First-principles data

In experiments on TiC (Fm-3m), the bulk modulus is 240 GPa.
Task: estimate the DFT (PBEsol) result for rocksalt titanium carbide.
Answer: bulk elastic modulus 267 GPa

Q: What does DFT (PBEsol) give for In2AlN3 (space group P-3m1, trigonal) (+2.4% [0001] uniaxial strain)?
A: The elastic modulus C13 is 75.29 GPa, the elastic modulus C33 is 406.8 GPa, the elastic modulus C44 is 96.11 GPa, the E_strained − E_unstrained is 7.546 meV atom⁻¹, the uniaxial normal stress (compression negative) is 9.120 GPa and the Voigt-Reuss-Hill Poisson ratio ν_VRH is 0.251.

Q: What does rev-vdW-DF2 give for Li2Ba2LaN3 (space group P3m1, trigonal)?
A: The density ρ is 4.87 g/cc and the density of states at the Fermi level is 0.354 per eV per atom.

Q: What does PET-OMat-S (machine-learned potential) give for In2BP2As (space group I-4m2, tetragonal)?
A: The volume per atom is 21.5 Å³ per atom.

As measured, MgV2O4 (magnesiocoulsonite, spinel, Fd-3m) has a density of 4.31 g/cm³ (natural mineral).
Q: What does r2SCAN+U give for MgV2O4 (space group I41/a)?
A: The density ρ is 4.22 g/cc and the E_compound − E_competing phases is -33 meV atom⁻¹.

Task: estimate the r2SCAN meta-GGA result for VRh2B2 (space group P31).
Answer: density ρ 8.78 g/cc, E_compound − E_competing phases 90 meV atom⁻¹, atomisation energy per atom 6.08 eV/atom and density of states at the Fermi level 0.40 per eV per atom

Task: estimate the GFN1-xTB (tight binding) result for Ti2CN (space group R-3m, rhombohedral) ((0001)-plane biaxial strain: +0.75%).
Answer: E_strained − E_unstrained 1.691 meV atom⁻¹ and mean in-plane stress σ_∥ (positive = tensile) 3.341 GPa

Task: estimate the r2SCAN meta-GGA result for KTa(PO4)2 (space group C2/c).
Answer: density ρ 3.74 g/cc, E_compound − E_competing phases -7 meV atom⁻¹ and atomisation energy per atom 5.86 eV/atom

Experiment gives CdCO3 (R-3c) a volume of 11.39 Å³/atom (diffraction).
Q: What does DFT (PBE) give for otavite (cadmium carbonate) (space group R-3c, rhombohedral)?
A: The volume per atom is 12.1 Å³ per atom.

Q: What does r2SCAN+rVV10 give for FrCs3Cl4 (space group Pm-3m, cubic)?
A: The density ρ is 3.75 g/cc and the E_compound − E_competing phases is 43 meV atom⁻¹.

Task: estimate the r2SCAN meta-GGA result for RbNi2Se3 (space group R-3m).
Answer: heat of formation -0.65 eV/atom

Measurements on Si (Fd-3m) find a volume of 20.02 Å³/atom (298 K, diffraction).
Task: estimate the RPBE result for hexagonal diamond Si (space group P63/mmc).
Answer: volume per atom 20.7 Å³ per atom

Task: estimate the DFT (PBEsol) result for IrCo2NiCu4 (space group P4/mmm, tetragonal) (lattice fixed to that of IrCo2NiAl4).
Answer: magnetization M 0.53 μB/atom

Q: What does r2SCAN+rVV10 give for K2HfSe3 (space group C2/c, monoclinic)?
A: The density ρ is 4.38 g/cc, the E_compound − E_competing phases is 22 meV atom⁻¹ and the atomisation energy per atom is 4.32 eV/atom.

Q: What does r2SCAN meta-GGA give for copper manganese arsenide (space group P4/nmm, tetragonal)?
A: The density ρ is 6.50 g/cc and the atomisation energy per atom is 3.54 eV/atom.

Q: What does HSE06 hybrid DFT give for Cs2HgPb (space group Cmcm, orthorhombic)?
A: The theoretical E_g (direct) is 0.70 eV.

Q: What does r2SCAN meta-GGA give for Cs2CaMoF6 (space group Fm-3m, cubic)?
A: The density ρ is 4.88 g/cc, the E_compound − E_competing phases is 250 meV atom⁻¹ and the atomisation energy per atom is 4.40 eV/atom.

Q: What does DFT (PBE) give for CsCl-type ScCo?
A: The density ρ is 5.66 g/cc, the E_compound − E_competing phases is -53 meV atom⁻¹, the atomisation energy per atom is 4.93 eV/atom and the density of states at the Fermi level is 0.30 per eV per atom.

Task: estimate the WC result for IrCuIn2 (space group P4/mmm, tetragonal).
Answer: D(E) averaged from about 0.2 eV below to about 0.2 eV above E_F 0.535 states/eV per atom and mean Fermi speed 4.371 10⁵ m/s

Task: estimate the DFT (PBE) result for La2Ir3Al (space group R-3m).
Answer: heat of formation -0.79 eV/atom

In the lab, Li (Im-3m) shows a plasma energy of 6.4 eV (Drude fit to optical data).
Q: What does DFT-LDA give for 9R Li (space group R-3m)?
A: The D(E) averaged from about 0.2 eV below to about 0.2 eV above E_F is 0.488 states/eV per atom, the mean Fermi speed is 7.619 10⁵ m/s, the intraband plasma frequency ω_p (isotropic average) is 6.635 eV, the Drude plasma frequency for light polarized in the basal plane is 6.621 eV, the unscreened plasma frequency along c is 6.664 eV and the product of resistivity and electron mean free path, averaged over directions is 9.234 10⁻¹⁶ Ω m².

Q: What does r2SCAN+rVV10 give for Sr2PbO3 (space group C2, monoclinic)?
A: The magnetization M is 0.00 μB/atom.

Task: estimate the DFT-LDA result for PbZnSe2 (space group P-4m2) (on the lattice of CdZnSe2) (remark: without LO-TO splitting).
Answer: highest phonon wavenumber at q = 0 (without LO–TO splitting) 274 cm-1

Task: estimate the EAM (force field) result for CoAgAl3 (space group P3m1).
Answer: lowest ω_opt(Γ) (< 0 if imaginary) 84.81 cm-1

Task: estimate the MACE-MPA-0 (machine-learned potential) result for ordered Mg0.5Hg0.5O (space group P3m1, trigonal).
Answer: lowest ω_opt(Γ) (< 0 if imaginary) 41.05 cm-1

Q: What does r2SCAN meta-GGA give for CaZnF4 (space group P2/c, monoclinic)?
A: The density ρ is 4.03 g/cc and the atomisation energy per atom is 4.58 eV/atom.

Q: What does r2SCAN meta-GGA give for Li2Cd2Zn (space group P4/m)?
A: The density ρ is 5.93 g/cc, the E_compound − E_competing phases is 62 meV atom⁻¹, the atomisation energy per atom is 1.53 eV/atom and the density of states at the Fermi level is 0.26 per eV per atom.

Task: estimate the DFT-LDA result for AlVSe2S2 (space group P2/m) (2 + 2 superlattice).
Answer: D(E) averaged from about 0.4 eV below to about 0.4 eV above E_F 0.493 states/eV per atom and maximum local spin moment 0.041 Bohr magnetons

Q: What does r2SCAN meta-GGA give for LiAg2VO4 (space group Fdd2)?
A: The theoretical bandgap is 1.88 eV.

Q: What does r2SCAN meta-GGA give for PbSb2Te4 (space group R-3m, rhombohedral)?
A: The density ρ is 6.63 g/cc, the E_compound − E_competing phases is 7 meV atom⁻¹ and the atomisation energy per atom is 2.65 eV/atom.

Task: estimate the r2SCAN meta-GGA result for CuCoMnO4 (space group Imma, orthorhombic).
Answer: volume per atom 9.6 Å³ per atom

Task: estimate the optB86b-vdW result for HoLuSc2O6 (space group Amm2) (remark: 4f moments left out).
Answer: magnetization M 0.00 μB/atom